First-principles data

We ran DFT-r2SCAN on MnPtZn2 in Fm-3m and found that its bare conduction-electron plasma energy E$_p$ is 7.02 eV, its lowest plasmon excitation energy is 14.35 eV, its plasmonic figure of merit −ε′/ε″ at 633 nm is 0.45, its solar absorptivity of the opaque material is 35 %, its daylight transmission at 10 nm thickness is 42 % and its interband ε$_2$ averaged over 800–2500 nm is 13. Measurements on NiGa2S4 (trigonal layered, P-3m1) find a highest zone-centre phonon of 450 cm⁻¹ (single crystal, Raman scattering). We ran DFT-r2SCAN on NiGa$_2$S$_4$ in No. 82 (remark: doubtful: the run may have ended in a false, metastable or unconverged electronic or spin state; without LO-TO splitting) and found that its highest optical phonon frequency at Γ is 398 cm⁻¹.